DFT results

DFT-HSE06 run on SbBiSeTe2, two-dimensional (2D) nanosheet, bilayer, 180° twist, Te on top of Te finished: theoretical band gap = 0.9 eV
DFT-r2SCAN run on K3Pb3BiO6 [R3] finished: density = 5.68 g/cm^3, decomposition energy (negative if stable) = 74 meV/atom, energy of cohesion = 3.68 eV/atom
DFT-PBE run on RbSrCoH6 [P63mc] finished: volume = 12 Å3/atom
DFT-r2SCAN run on ScTiGe [I4/mmm] finished: density = 4.90 g/cm^3, decomposition energy (negative if stable) = 16 meV/atom, energy of cohesion = 4.98 eV/atom, N(E_F) = 0.52 per eV per atom
r²SCAN+rVV10 run on Mg2ThTe4 [I422] finished: density = 6.16 g/cm^3, energy of cohesion = 3.88 eV/atom
PET-MAD-S 1.6 (machine-learned potential) run on Na3As-type Na3P, (0001) plane strained biaxially by +1% (remark: without LO-TO splitting) finished: ω_max(Γ) = 231 1/cm
DFT-PBEsol run on zinc-blende BP [F-43m], +1.2% uniaxial strain along [111] finished: unit-cell edge length a = 4.535 Å, density = 2.975 g/cm^3, mean nearest-neighbour distance = 1.960 Å, shortest B nearest-neighbour distance = 1.960 Å, longest B bond length in the first coordination shell = 1.975 Å, average Poisson strain = -0.109 % [experiment: unstrained BP (cubic, F-43m): density = 2.9 g/cm³ (298 K); unstrained BP (zinc blende, F-43m): a = 4.538 Å (single crystal, 100 K, single-crystal XRD)]
DFT-PBE run on SrAl2Si2 [P-3m1] finished: density of electronic states g(E) within roughly 0.2 eV on either side of the Fermi level = 0.132 states/eV per atom
PET-MAD-S 1.6+D3(BJ) (machine-learned potential) run on ZrSSe [P3m1], sheet, 1 layer finished: energy of cleavage = 0.3 J m⁻²
r²SCAN+rVV10 run on BaSm2Te4 [Pnma] finished: E_f = -1.9 eV/atom
DFT (LDA) run on Ni2RuGa3 [P-3m1] (remark: doubtful: it includes the strain energy of another functional's geometry) finished: E_f = -0.3 eV/atom
PET-MAD-S 1.6+D3(BJ) (machine-learned potential) run on 2H-GaS, two-dimensional (2D) nanosheet, 3 ML finished: energy of cleavage = 0.3 J m⁻²
DFT-r2SCAN run on Th2Tl [I4/mcm] finished: net magnetic moment μ = 0.0 μB/atom
PBEsol+DMFT at 600 K run on CoTa2O6 [P42/mnm] finished: relative DMFT spectral weight of the magnetic ions at the poorer gap edge (taken as 0 for no gap or a gap set by a wide band) = 7 %, DMFT lasting moment m averaged over the Co sites = 2.9 μ_B
DFT-PBE run on A15 V3Si [Pm-3n] finished: density of electronic states g(E) within roughly 0.2 eV on either side of the Fermi level = 1.485 states/eV per atom
LAK run on YMg [R-3m] finished: density of electronic states g(E) within roughly 0.4 eV on either side of the Fermi level = 0.902 states/eV per atom
DFT-r2SCAN run on NaMgMn2Se4 [I-4] finished: density = 3.68 g/cm^3, decomposition energy (negative if stable) = 105 meV/atom, energy of cohesion = 3.43 eV/atom, N(E_F) = 0.52 per eV per atom
rev-vdW-DF2 run on Li2MgF4 [C2/m] finished: theoretical band gap = 7.1 eV
PET-OMAD-S (machine-learned potential) run on RhAl [P63/mmc] finished: volume = 14 Å3/atom
DFT-r2SCAN run on CsRbO [P2/m] finished: density = 4.05 g/cm^3, decomposition energy (negative if stable) = 21 meV/atom, energy of cohesion = 2.49 eV/atom
rigid-ion Morse (force field) run on ZrTiO4 [P21212] finished: volume = 12 Å3/atom
DFT-r2SCAN run on HgMo6Se8 [R-3] (remark: the magnetic order is undecided) finished: net magnetic moment μ = 0.1 μB/atom
DFT-PBEsol run on MgZnO2 [R-3m], uniaxial strain ε = -1.6% along [1-100] finished: volume = 9 Å3/atom
PET-OMAD-S (machine-learned potential) run on B1 CaSe, under an applied pressure of 4 GPa (remark: without LO-TO splitting) finished: ω_max(Γ) = 208 1/cm [experiment: CaSe (Fm-3m) at ambient pressure: highest zone-centre phonon = 168 cm⁻¹ (single crystal, infrared reflection)]